DFT results

DFT-PBEsol predicts that tetragonal Ba2HfS4 (space group I4/mmm, #139) has a volume of 26.6 Å³/atom.
DFT (LDA) predicts that orthorhombic Ga3PAsSb (space group Imm2, #44) has a volume of 23.2 Å³/atom.
DFT-r2SCAN predicts that trigonal KTlBiF6 (space group P3, #143) has a volume of 15.1 Å³/atom.
r²SCAN+rVV10 gives rhombohedral NH4(HF)3F (space group R3c, #161) a volume of 8.1 Å³/atom. In experiments on NH4(HF)3F (R3c), the volume is 8.76 Å³/atom (diffraction).